DFT results

Calculations on CeTlSe2 [R-3m, No. 166] with r²SCAN+rVV10 yield a bulk-to-shear modulus ratio of 1.90, a P-wave velocity VP of 3.24 km/s, a vt of 1.80 km/s, a mean sound speed of 2.01 km/s, a Debye temperature of 190 K and a minimum lattice thermal conductivity κ_min of 0.39 W m⁻¹ K⁻¹.
With r²SCAN+rVV10, we obtain for Sn4AsTeSe2 [P2/m, No. 10] (remark: metallic, and in good metals electrons carry most of the heat) a bulk-to-shear modulus ratio of 2.12, a P-wave velocity VP of 3.81 km/s, a vt of 2.05 km/s, a mean sound speed of 2.29 km/s, a Debye temperature of 227 K and a minimum lattice thermal conductivity κ_min of 0.49 W m⁻¹ K⁻¹.
With r²SCAN, we obtain for olivine magnesium orthogermanate a bulk-to-shear modulus ratio of 1.66, a P-wave velocity VP of 7.43 km/s, a vt of 4.29 km/s, a mean sound speed of 4.77 km/s, a Debye temperature of 640 K and a minimum lattice thermal conductivity κ_min of 1.8 W m⁻¹ K⁻¹. Experimentally, it has a longitudinal speed of sound of 7.4 km/s (polycrystal, 98.3% dense, 293 K, ultrasonic) and a transverse speed of sound of 4.22 km/s (polycrystal, 98.3% dense, 293 K, ultrasonic).
Calculations on Cd4GeSe6 [Cc, No. 9] with r²SCAN+rVV10 yield a bulk-to-shear modulus ratio of 2.13, a P-wave velocity VP of 3.29 km/s, a vt of 1.77 km/s, a mean sound speed of 1.97 km/s, a Debye temperature of 197 K and a minimum lattice thermal conductivity κ_min of 0.43 W m⁻¹ K⁻¹.